First-principles data

Formula	Space group	Method	Volume by a learned potential, on a structure that it relaxed and DFT didn't [Å³ per atom]	Formation energy by a learned potential, on a structure that it relaxed and DFT didn't [eV per atom]	Energy above rivals by a learned potential, on a structure that it relaxed and DFT didn't [meV per atom]	experimental value
cubic NaLiPtIn	F$\bar{4}$3m	a learned potential, on a structure that the potential relaxed and DFT didn't	17.45	-0.333	114	-
triclinic Lu$_{2}$HgF$_{8}$	P$\bar{1}$	a learned potential, on a structure that the potential relaxed and DFT didn't	12.04	-3.572	61	-
tetragonal CaBe$_{2}$Al$_{2}$	I4/mmm	a learned potential, on a structure that the potential relaxed and DFT didn't	16.99	0.035	234	-
tetragonal AgSc$_{4}$Se$_{5}$	I4/m	a learned potential, on a structure that the potential relaxed and DFT didn't	20.47	-1.565	168	-
tetragonal Nb$_{9}$Rh	P4/m	a learned potential, on a structure that the potential relaxed and DFT didn't	17.31	-0.125	5	-
trigonal ScSbSiO$_{6}$	P312	a learned potential, on a structure that the potential relaxed and DFT didn't	10.38	-2.767	77	-
tetragonal LiZn$_{2}$Sn$_{2}$	I$\bar{4}$2d	a learned potential, on a structure that the potential relaxed and DFT didn't	22.13	0.047	217	-
monoclinic La$_{2}$CeO$_{5}$	P2$_{1}$/m	a learned potential, on a structure that the potential relaxed and DFT didn't	15.59	-3.767	8	-
ScNiOsH6	F-43m	a learned potential, on a structure that the potential relaxed and DFT didn't	7.61	-0.192	80	-
cubic PtGa	P2$_{1}$3	a learned potential, on a structure that the potential relaxed and DFT didn't	14.62	-0.710	-80	formation enthalpy -114.6 kJ/mol (298 K, direct synthesis calorimetry)
K2Ti2Sb2O	P-6m2	a learned potential, on a structure that the potential relaxed and DFT didn't	27.32	-0.904	273	-
triclinic Sr$_{3}$Sm$_{2}$Zr$_{4}$F$_{28}$	P1	a learned potential, on a structure that the potential relaxed and DFT didn't	13.53	-4.113	52	-
cubic LiMnNiGe	F$\bar{4}$3m	a learned potential, on a structure that the potential relaxed and DFT didn't	12.40	-0.318	2	-
monoclinic LiHgB$_{3}$O$_{6}$	P2$_{1}$/c	a learned potential, on a structure that the potential relaxed and DFT didn't	10.85	-2.276	40	-
hexagonal CaBeC	P6$_{3}$/mmc	a learned potential, on a structure that the potential relaxed and DFT didn't	12.30	-0.018	223	-
monoclinic NiP$_{2}$H$_{2}$	P2$_{1}$/c	a learned potential, on a structure that the potential relaxed and DFT didn't	11.83	-0.183	82	-